InGa3NP2As (space group Pmm2), +3% biaxial strain in the (001) plane, other dimensions held
functional: MACE-MPA-0 (machine-learned potential)
remark: without LO-TO splitting
maximum zone-center phonon frequency (no LO-TO splitting): 423 1/cm

F-43m ZnS(110) on F-43m BeSe(110)
functional: r²SCAN+rVV10
remark: this method missed its lab check
ΔE_c (ZnS relative to BeSe): -0.63 eV

BSi2P (space group I-42d), at 4 GPa
functional: DFT (PBEsol)
softest optical mode frequency at q = 0 (negative if unstable): 189.6 1/cm
κ_l,avg (300 K): 150.6 W/(m·K)
lattice thermal conductivity perpendicular to the c axis at 300 K: 151.1 W/(m·K)
c-axis component of the lattice thermal conductivity tensor at 300 K: 149.6 W/(m·K)
direction-averaged lattice contribution to the thermal conductivity at 300 K with every element isotopically pure: 162.3 W/(m·K)

Ac2O3 (space group P-3m1)
functional: r2SCAN meta-GGA
compression modulus: 108 GPa

ScRhIrAl (space group F-43m)
functional: r2SCAN meta-GGA
reflectance at 450 nm: 38 %
reflectance at 550 nm: 47 %
reflectance at 633 nm: 59 %
reflectance at 650 nm: 60 %

SrGd2O4 (space group Pnma)
functional: r2SCAN meta-GGA
m_e*[010]: 0.68 m0
c-axis electron effective mass: 1.3 m0
electron effective mass along a: 1.6 m0

Na2HfSe3 (space group C2/m)
functional: r2SCAN meta-GGA
calculated smallest direct gap: 2.15 eV
calculated band gap including spin-orbit coupling: 1.85 eV

layered LiCoO2 (space group R-3m)
functional: LAK
remark: without LO-TO splitting
maximum zone-center phonon frequency (no LO-TO splitting): 600 1/cm
measured: highest zone-centre phonon 595 cm⁻¹ (rhombohedral layered, Raman spectroscopy)

BeZnB (space group F-43m)
functional: vdW-DF2
Debye temperature from elastic constants: 592.8 K

Hf2TiN (space group Immm)
functional: Ziman's formula (on r²SCAN's electron-phonon coupling, with PBEsol's spin-orbit correction)
temperature coefficient of the phonon-limited resistivity at 300 K (r2SCAN, with any spin-orbit correction): 0.387 % per K

Sr2SnO2S2 (space group C2/m)
functional: r²SCAN shifted to the HSE06 gap
refractive index at 589 nm in a direction 18° from the a axis: 2.12
refractive index at 589 nm at 14° to the c axis: 2.25
b-axis refractive index at 589 nm: 2.33

TiAsS (space group Immm)
functional: r2SCAN meta-GGA
As quadrupolar coupling constant C_Q (absolute value): 126 MHz
position of the highest-frequency peak in the arsenic NQR spectrum: 65.0 MHz
electric field gradient V_zz at S: -1.12 ×10²¹ V/m²
asymmetry parameter of the electric field gradient at S: 0.56
S quadrupolar coupling constant C_Q (absolute value): 1.88 MHz
position of the highest-frequency peak in the sulfur NQR spectrum: 0.986 MHz

LaCuO2 (space group P63/mmc), temperature: 300
functional: r2SCAN meta-GGA
c-axis lattice thermal conductivity at 300 K from the Boltzmann transport equation with r2SCAN: 16.13 W/(m·K)
phonon thermal conductivity divided by linear expansion coefficient at 300 K from r2SCAN: 4.00 MW/m

PbCdTe2 (space group Pmc21)
functional: r2SCAN meta-GGA
calculated band gap: 1.1 eV

SrZrO3 (space group R-3)
functional: r2SCAN meta-GGA
average Bader charge of Sr: 1.62 e
average Bader charge of Zr: 2.62 e
average Bader charge of O: -1.41 e

Bi2OS2 (space group P4/nmm)
functional: r²SCAN+rVV10
modulus of elasticity in shear: 31 GPa
Young's modulus: 82 GPa

ScIrO4 (space group P21/c)
functional: r2SCAN meta-GGA
ρ_calc: 7.46 g cm⁻³
energy above the lowest-energy combination of other phases: 29 meV atom⁻¹
cohesive energy: 5.81 eV per atom

NaScIn2F6 (space group R3m)
functional: r2SCAN meta-GGA
average atomic basin volume of sodium from Bader analysis: 8.1 Å3
average atomic basin volume of scandium from Bader analysis: 8.2 Å3
average atomic basin volume of indium from Bader analysis: 27.0 Å3
average atomic basin volume of fluorine from Bader analysis: 15.1 Å3

KMnCl2F (space group P4/mmm)
functional: r²SCAN+U
CBM effective mass: 0.44 m0

Ca2Cu3AgAl4 (space group P-4m2)
functional: r2SCAN meta-GGA
modulus of elasticity in shear: 29.1 GPa
Young's modulus: 77.5 GPa
Poisson's ratio σ: 0.33
ρ_calc: 4.39 g cm⁻³
incompressibility K: 75.8 GPa
Ranganathan–Ostoja-Starzewski anisotropy index: 0.33

LiLaCd2O4 (space group Cmcm)
functional: r2SCAN meta-GGA
calculated smallest direct gap: 2.23 eV

AgGaS2 (space group I4/mcm)
functional: DFT (PBEsol)
volume per atom: 19 Å^3/atom
measured: AgGaS2 (I-42d): volume 21.30 Å³/atom (diffraction)

Nb5In (space group P4/mmm), +2.4% biaxial strain in the (001) plane
functional: HSE06 hybrid DFT
softest optical mode frequency at q = 0 (negative if unstable): 91.46 1/cm

BiAlBr6 (space group P-1)
functional: HSE06 hybrid DFT
calculated smallest direct gap: 3.64 eV
calculated band gap including spin-orbit coupling: 2.85 eV
calculated lowest direct bandgap including spin-orbit interaction: 2.85 eV

a-Ge-Se-Si (30 at.% Se and 20 at.% Si, balance Ge)
functional: r²SCAN+rVV10
remark: a learned potential made the glass
harmonic phonon specific heat at 100 K: 0.222 J/(g K)
harmonic phonon specific heat at 150 K: 0.281 J/(g K)
harmonic phonon specific heat at 200 K: 0.315 J/(g K)
harmonic phonon specific heat at 250 K: 0.335 J/(g K)
harmonic phonon specific heat at 300 K: 0.347 J/(g K)
harmonic phonon specific heat at 400 K: 0.361 J/(g K)

LaSbO4 (space group C2/c)
functional: DFT (PBEsol)
average distance from the Sb site to its 4 nearest neighbors: 1.905 Å

C10H12N2O6SZn (space group C2/c)
functional: r²SCAN+rVV10 shifted to the HSE06 gap
long-wavelength index of refraction: 1.76
high-frequency relative permittivity: 3.08
index of refraction n for 589 nm light: 1.81
long-wavelength birefringence: 0.354
birefringence at 589 nm: 0.433
Abbe's number: 18

Sr12Zn2Co6O25 (space group C2/m)
functional: r²SCAN+U
electric field gradient V_zz at Zn: -0.94 ×10²¹ V/m²
asymmetry parameter of the electric field gradient at Zn: 0.31
Zn quadrupolar coupling constant C_Q (absolute value): 2.77 MHz
position of the highest-frequency peak in the zinc NQR spectrum: 0.816 MHz

TaSi (space group Pnma), +1% uniaxial strain along [001]
functional: SevenNet-0 (machine-learned potential)
softest optical mode frequency at q = 0 (negative if unstable): 42.54 1/cm

Rb2K2HgP2 (space group R-3m), silver incorporated on the mercury sublattice (Ag_Hg), 1 in 4
functional: Hartree-Fock
total spin magnetic moment of the cell: 1 Bohr magnetons
maximum site-projected spin moment: 0.286 Bohr magnetons

Cs3TaO4 (space group I-42m), (100) surface, 15.3 Å film
functional: r2SCAN meta-GGA
calculated E_g^dir: 3.191 eV

CoPdAs (space group Pnma)
functional: DFT-LDA
transverse elastic wave velocity in the polycrystal: 2.522 km/s
Debye temperature from elastic constants: 361.1 K